Computed values

Compound, Space group, System, Functional, Remark, Result, measured
orthorhombic Tb₃Co₂Ge₃, "Cmcm, #63", -, r2SCAN, -, cobalt electric field gradient (V_zz) -5.78 ×10²¹ V/m²; EFG asymmetry (Co) 0.86; Co NQCC (absolute value) 58.7 MHz; highest-frequency Co NQR line 11.6 MHz, -
Sc3Si5, P-62m, -, vdW-DF-C09, -, atomic volume 16.6 A^3/atom, -
Mg2RhGe2, C2/m, -, r2SCAN, -, mean Bader atomic volume of magnesium 6.5 Å³; mean Bader atomic volume of rhodium 25.1 Å³; mean Bader atomic volume of germanium 25.3 Å³, -
tetragonal SbGaO₂Se, "P4mm, #99", -0.75% equibiaxial strain in (001), MACE-MPA-0 (machine-learned potential), -, ΔE vs. the undeformed cell 1.135 meV atom⁻¹; average of the two in-plane principal stresses (tension taken as positive) -1.425 GPa, -
orthorhombic TbScO₃, "Pnma, #62", -, r2SCAN, -, formation energy per atom -3.87 eV/atom, -
monoclinic K₂AgUCl₈, "P2/m, #10", -, r2SCAN+U, -, Bader partial charge averaged over K sites 0.88 e; Bader partial charge averaged over Ag sites 0.56 e; Bader partial charge averaged over U sites 2.55 e; Bader partial charge averaged over Cl sites -0.61 e, -
triclinic CuMgP₂O₇, "P-1, #2", -, r2SCAN+U, -, atomic volume 10.7 A^3/atom, -
monoclinic LiYO₂, -, -, "an optimally tuned hybrid (PBE-based, with a spin-orbit correction)", -, computed direct–fundamental bandgap difference (optimally tuned hybrid functional) 0.00 eV, -
Ti2CoNiIr2Ga2, P-4m2, -, r2SCAN, -, (ρλ)_max (worst transport axis) 15.4 ×10⁻¹⁶ Ω m², -
triclinic EuBiVO₅, "P-1, #2", -, r2SCAN, -, net magnetization 0.88 Bohr magnetons per atom, -
L12 CrCo₃, "Pm-3m, #221", -, SevenNet-l3i5 (machine-learned potential), -, softest optical mode frequency at q = 0 (negative if unstable) 177.8 cm^-1, -
monoclinic CsGa(SeO₄)₂, "C2/m, #12", -, r2SCAN, -, Se–O nearest-neighbor distance 1.61 angstrom; Ga–O nearest-neighbor distance 1.94 angstrom; Cs–O nearest-neighbor distance 3.12 angstrom, -
Na3ScBr6, P21/c, -, HSE06, -, atomic volume 28.7 A^3/atom, Na3ScBr6 (P-31c): volume 29.78 Å³/atom (diffraction)
tetragonal AlAsO₄, "I-4, #82", -, r2SCAN, signs depend on the cell's orientation, piezoelectric constant d14 4.0 pC/N; piezoelectric constant d15 -4.7 pC/N; piezoelectric constant d31 -1.9 pC/N; piezoelectric constant d36 13.8 pC/N, -
monoclinic Ta₂Se₃(10-1) deposited on cubic BaO(100), -, -, r2SCAN+rVV10, -, shortest interfacial contact distance 3.28 angstrom; interface dipole potential 1.26 eV, -
Mg4AuGa, R-3m, -, r2SCAN, -, N(E_F) 0.36 per eV per atom, -
CdI2-type TiTe₂, -, -, vdW-DF3-opt1, -, density of states N(E) averaged over approximately E_F ± 0.2 eV 0.484 states/eV per atom; average v_F 4.316 10⁵ m/s; G_Hill 24.19 GPa; Hill-averaged Young's modulus 59.80 GPa; elastic stiffness constant C11 87.53 GPa; elastic stiffness constant C12 23.82 GPa, -
orthorhombic Np₃Se₅, "Pnma, #62", -, r2SCAN, -, net magnetization 1.38 Bohr magnetons per atom, -
orthorhombic Sc₂InN (001) surface, "Cmcm, #63", 9.0-Å-thick slab, r2SCAN+D3(BJ)-ATM, -, density of states N(E) averaged over approximately E_F ± 0.2 eV 0.523 states/eV per atom, -
AgGa5Se4S4, P-42m, -, r2SCAN, -, ordinary index of refraction n_o (E ⊥ c) 2.510; refractive index for polarisation parallel to the c-axis 2.498, -
monoclinic Ti₂TaRh₃, "P2/m, #10", -, r2SCAN, -, PDOS(E_F) of titanium 3d orbitals per eV per atom of Ti 1.01; PDOS(E_F) of tantalum 5d orbitals per eV per atom of Ta 1.32; PDOS(E_F) of rhodium 4d orbitals per eV per atom of Rh 0.44, -
Y6Ru5Cu, Cmmm, -, r2SCAN, "metallic, and in good metals electrons carry most of the heat", ratio of bulk to shear moduli (K/G) 2.39; longitudinal elastic wave velocity (v_l) 4.72 km/s; shear sound velocity 2.44 km/s; average speed of sound 2.74 km/s; Debye temperature T_D 302 K; minimum lattice thermal conductivity κ_min 0.73 W/m·K, -
orthorhombic Ca₈Rh₃Au₂, "Cmmm, #65", -, r2SCAN, -, elastic stiffness C11 69.1 GPa; elastic stiffness C12 20.9 GPa; elastic stiffness C13 44.5 GPa; elastic stiffness C22 83.8 GPa; elastic stiffness C23 21.6 GPa; elastic stiffness C33 69.6 GPa, -
Ag2MgSiSe4, I-42m, -, "derived from AMSET without the carriers' screening of phonons (r2SCAN's bands fitted to HSE06's, with spin-orbit coupling), and from the phonons' Boltzmann equation (r2SCAN+rVV10)", -, "figure of merit zT at 600 K and optimal electron doping, with κ_l scaled from its 300 K value 0.54", -